Simulation summary

r²SCAN gives trigonal Cs2TeO3 [P-3, no. 147] a theoretical density of 4.59 g/cm3, an energy relative to competing phases of -122 meV atom⁻¹ and a cohesive energy of 3.64 eV/atom.

GGA-PBEsol gives cubic SnCuMg [F-43m, no. 216] an average volume per atom of 19.4 Å³ per atom. As measured, it has a volume of 20.09 Å³/atom (diffraction).

r2SCAN+U gives Bi2CoFeO6 [P4mm] a largest atomic magnetic moment of 3.72 Bohr magnetons, a J_s of 0.09 T and a FM stabilisation energy against the most favourable competing order of -143 meV per magnetic atom.

r²SCAN gives orthorhombic HfSO7Se [Pmn2_1, no. 31] an E_f of -1.92 eV/atom.